* Al2 Ba1 Ga2 O8 Sr1 (space group P-3, trigonal): DFT-PBEsol mean high-frequency relative permittivity 3.321, directionally averaged long-wavelength refractive index 1.822, refractive index difference ne − no -0.051
* Ag2 Ba1 S1 Sn1 Te3 (space group P1, triclinic): r2SCAN+rVV10 and r2SCAN largest longitudinal piezoelectric stress constant 0.40 C/m2, abs(dh) 7.0 pC/N, maximum longitudinal piezoelectric voltage coefficient 414 mV m/N, maximum piezoelectric coupling k² for the thickness mode 2.9 %, maximum effective transverse piezoelectric coefficient e31,f 1.02 C/m2, maximum piezoelectric energy-harvesting figure of merit (FOM) 6.0 GPa
* Au1 Ba1 Ga2 Si1 (space group I4mm, tetragonal): DFT-PBEsol computed bandgap 0.0 eV
* In2O(AsO4) (space group P-1), holes: HSE06 + SOC Seebeck coefficient at 600 K and a carrier concentration of 1e+18 cm⁻³ 756 μV/K, Seebeck coefficient at 600 K and a carrier concentration of 1e+19 cm⁻³ 558 μV/K, Seebeck coefficient at 600 K and a carrier concentration of 1e+20 cm⁻³ 360 μV/K, Seebeck coefficient at 600 K and a carrier concentration of 1e+21 cm⁻³ 168 μV/K
* CoPdPt2 (space group R-3m): DFT-r2SCAN EFG asymmetry parameter η at the Co site 0.00, Vzz at the Pd nucleus -1.93 ×10²¹ V/m², EFG asymmetry parameter η at the Pd site 0.00
* vanadium(IV) oxide (VO2) (space group Pnma, orthorhombic): r2SCAN+U VB effective density of states at 300 K 6.7e+19 cm⁻³, splitting between the top valence band and the next same-spin band 0.00 eV, energy separation between the spin-up and spin-down valence-band maxima 2.40 eV
* Nb1 W5 (space group Cmmm, orthorhombic): DFT-r2SCAN cell volume per atom 16 Å³/atom
* Al2 Au1 Mg1 (space group Cmcm, orthorhombic): DFT-r2SCAN ΔEf -0.4 eV per atom
* Al2 O8 P2 (space group Imm2, orthorhombic): DFT-r2SCAN high-frequency dielectric constant ε∞ (r2SCAN) 1.86 [experiment: Al2 O8 P2 (P3221): electronic permittivity = 2.32 (in the basal plane, optical value quoted from Weber's handbook)]
* C6 F4 I2 (space group P21/c, monoclinic), +1% biaxial strain parallel to (001): r2SCAN+D3(BJ) electron effective mass m* 0.78 m0
* tripotassium phosphide (K3P) (space group P63/mmc, hexagonal): r2SCAN+rVV10 shifted to the HSE06 gap long-wavelength refractive index 2.45, ε_inf 6.01, n at 589 nm 2.92, optical birefringence (λ → ∞) 0.170, Δn(589 nm) 0.106, photon energy hν at the 1 per micron onset of direct absorption 1.02 eV
* Cs2ZnS2 (space group Ibam), Ba substituting for Cs, 1 in 12: DFT-r2SCAN (remark: doubtful: the run may have ended in a false, metastable or unconverged electronic or spin state) computed widest DOS gap near the Fermi level EF 3.120 eV
* Ba1 Cu1 N4 Pu2 (space group Cmcm, orthorhombic): DFT-r2SCAN Cu NQCC (absolute value) 6.07 MHz, frequency of the uppermost Cu NQR line 3.42 MHz
* tetradecafluoropentacene (C22F14) (space group C2/m, monoclinic), pressure: 2 GPa: HSE06+D3 cell volume per atom 11 Å³/atom [experiment: C22F14 (C2/m) at ambient pressure: volume = 12.50 Å³/atom (diffraction)]
* F13 Sb4 Tl1 (space group I-4, tetragonal), n-type carriers: HSE06 + SOC Seebeck coefficient at 300 K and a carrier concentration of 1e+18 cm⁻³ -542 μV/K, Seebeck coefficient at 300 K and a carrier concentration of 1e+19 cm⁻³ -346 μV/K, Seebeck coefficient at 300 K and a carrier concentration of 1e+20 cm⁻³ -165 μV/K, Seebeck coefficient at 300 K and a carrier concentration of 1e+21 cm⁻³ -73 μV/K
* dipalladium trioxide (Pd2O3) (space group Cmmm, orthorhombic): DFT-r2SCAN computed bandgap 0.0 eV
* Si2N2O (100) with a trigonal SiO2 (10-10) overlayer, coincidence cell 2: r2SCAN+rVV10 shortest interatomic distance across the interface 1.61 Å
* Cs4 H5 K1, thin (11-20)-oriented layer, slab thickness of about 9 Å, surface indexed in the ordered cell: DFT-HSE06 computed bandgap 2.9 eV
* Ag1 Pd2 Te1 (space group Fm-3m, cubic): DFT-r2SCAN single-crystal elastic constant C11 137 GPa, single-crystal elastic constant C12 117 GPa, single-crystal elastic constant C44 41.6 GPa
* Ge1 Li4 Pb1 Sr2 (space group Pmm2, orthorhombic): DFT-r2SCAN ΔEf -0.5 eV per atom
* ScMn6Ge6 (space group P6/mmm), neutral Sc vacancy, Sc-rich: DFT-r2SCAN unrelaxed defect formation energy 3.92 eV, net magnetic moment change Δμ 0.0 μ_B
* Sr3Al2O6 (space group I4/mmm): rigid-ion Morse (force field) minimum optical phonon frequency ω_min at the Γ point (imaginary modes negative) 80.98 cm-1
* K1 S2 Y1 (space group P-3m1, trigonal): DFT (LDA) cell volume per atom 24 Å³/atom [experiment: K1 S2 Y1 (R-3m): volume = 25.54 Å³/atom (293 K, diffraction)]
* Ca1 La2 Rh1 Sr1 (space group P4/mmm, tetragonal): DFT-r2SCAN Vzz at the Rh nucleus -16.9 ×10²¹ V/m², EFG asymmetry parameter η at the Rh site 0.00